First-principles data

Task: estimate the DFT (PBE) result for Co2GeMn [Fm-3m] (transition: Curie).
Answer: ΔE (magnetically ordered → spin-disordered) 135 meV per spin, fraction of the local moment magnitude retained in the spin-disordered state 89 % and change in pressure from ordered to disordered local moments 0.9 GPa

Q: What does an estimate of Eu²⁺'s light (r²SCAN+U ΔSCF and a learned potential's force constants) give for SrGeF6 [R-3m]?
A: The predicted full width at half maximum of Eu²⁺ emission at 300 K is 193 meV.

Task: estimate the r²SCAN+U result for CrF6Rb2Zn [P4/mmm].
Answer: maximum local magnetic moment 3.19 μ_B, saturation magnetisation μ_0M_s 0.00 T and energy change from FM to the most stable non-FM ordering -2.5 meV per magnetic atom

Task: estimate the DFT-LDA result for HfSiC2 [P3m1] (remark: without LO-TO splitting).
Answer: highest optical phonon frequency at Γ 794 cm-1

Q: What does r²SCANh give for CuLiS [Cmme]?
A: The atomic volume is 17 Å3/atom.

Task: estimate the HSE06+D3 result for CdI4Po2Sb2 [P3m1].
Answer: formation energy -0.3 eV/atom

Task: estimate the r²SCAN+rVV10 result for CaHLaN2 [R3m].
Answer: lowest optical phonon frequency at Γ 121 cm-1, ω_max(Γ) with LO–TO splitting 3241 cm-1 and average frequency of the IR-active modes 190 cm-1

Task: estimate the PBEsol with the coupling to phonons result for B2CIr2La [I4/mmm].
Answer: linear specific heat coefficient 6.99 mJ/(mol K²)

Q: What does DFT (PBEsol) give for AlLa2Si [Amm2]?
A: The mass per unit volume is 5.25 g/cc and the electronic density of states at the Fermi level N(E_F) is 1.03 per eV per atom.

Task: estimate the r²SCAN+rVV10 result for La4Mn3NiO12 [R-3].
Answer: magnetic moment 0.7 μB/atom

Q: What does r²SCAN+rVV10 give for NH4TiOF3 [Pma2]?
A: The calculated lowest direct bandgap is 3.42 eV.

Task: estimate the DFT (PBEsol) result for cubic BaF2 (remark: doubtful).
Answer: nearest-neighbor distance averaged over all atoms 2.655 Å, lattice parameter along the a axis 6.131 Å and avg. NN distance at the Ba site (8 neighbors) 2.655 Å
Experiment gives BaF2 (Fm-3m) a = 6.196 Å (fluorite, 298 K).

Q: What does DFT (r2SCAN) give for AlB2 [P6/mmm]?
A: The formation energy is 0.0 eV/atom.
As measured, it has a formation enthalpy of -66.94 kJ/mol, or -0.2313 eV/atom (298 K).

Task: estimate the r²SCAN+rVV10 result for Br2La2S [R-3m].
Answer: magnetic moment 0.0 μB/atom

Task: estimate the DFT (PBE) result for Mg2TlZn [F-43m].
Answer: minimum optical phonon frequency ω_min at the Γ point (imaginary modes negative) 70.75 cm-1

Task: estimate the DFT (r2SCAN) result for KAsH2 [Imm2].
Answer: magnetic moment 0.0 μB/atom

Task: estimate the PET-OMat-S (machine-learned potential) result for a neutral platinum-on-silicon antisite in HfPtSi [Pnma] (24-atom cell, from the pure elements).
Answer: formation enthalpy 0.8 eV

Task: estimate the DFT (PBE) result for the CsCl-type MgPd(111) surface [Pm-3m].
Answer: workfunction 4.0 eV

Q: What does DFT (PBE) give for CeInPt [Pnma]?
A: The mass per unit volume is 10.74 g/cc, the E_compound − E_competing phases is 51 meV/atom, the atomisation energy per atom is 4.94 eV/atom and the electronic density of states at the Fermi level N(E_F) is 2.15 per eV per atom.

Q: What does DFT (r2SCAN) give for β-Ge2Mo [I4/mmm]?
A: The formation energy is -0.1 eV/atom.

Q: What does DFT (r2SCAN) give for AgBi2CsO4 [C2/m]?
A: The mass per unit volume is 6.59 g/cc and the atomisation energy per atom is 3.56 eV/atom.

Q: What does r²SCAN+rVV10 give for AgAuTe [P21/c]?
A: The shear modulus is 15.2 GPa and the Young's modulus is 40.5 GPa.

Task: estimate the DFT (r2SCAN) result for BeP2W [R3m].
Answer: magnetic moment 0.0 μB/atom

Q: What does DFT (r2SCAN) give for B2CRh2Yb [I4/mmm]?
A: The formation energy is -0.6 eV/atom.